Calculated properties

compound & symmetry & case & theory & remark & computed E_g [eV] & experiment \\
\hline
half-Heusler HfPdSn & F-43m, No. 216 & - & HSE06+D3 & - & 0.61 & - \\
tetragonal NNbO2Sr & I4cm, No. 108 & uniaxial strain ∥ [110]: +1% & r2SCAN0 & - & 3.71 & unstrained NNbO2Sr (perovskite, I4/mcm): band gap = 1.8 eV (powder, UV-vis diffuse reflectance spectroscopy) \\
C4H6N4O7 & P-1 & - & HSE06 & - & 3.46 & - \\
trigonal AcNpO6Tm & P-31c, No. 163 & - & r²SCAN & 4f levels left out & 2.18 & - \\
NaLiTeS3 & P21/m & - & HSE06 & - & 1.44 & - \\
calcium ferrite-type CaAl2O4 & Pnma & +3% biaxial strain in the (001) plane & HSE06 & - & 6.96 & - \\
monoclinic S3Zr & P21/m, No. 11 & - & GFN1-xTB (tight binding) & doubtful: it relaxed to a cell whose proportions differ from the given one's by over 8% & 1.05 & optical gap = 2.2 eV (ZrSe3 type, optical absorption) \\
monoclinic As2BiCd2SbSn2 & C2, No. 5 & pressure: 1 GPa & HISS & - & 0.28 & - \\
GaP & Pnnm & - & HSE06 & - & 2.15 & GaP (phase not stated): band gap = 2.24 eV (indirect, fundamental absorption edge) \\
trigonal I6IrLiRb2 & P-3m1, No. 164 & - & DD-RSH-CAM & - & 3.68 & - \\
triclinic AgBr8Li2U & P-1, No. 2 & - & HSE06 & - & 1.86 & - \\
cubic MoNbW2 & Fm-3m, No. 225 & (1 1 0) surface plane, 9.0 Å thick layer & HSE06 & - & 0.00 & - \\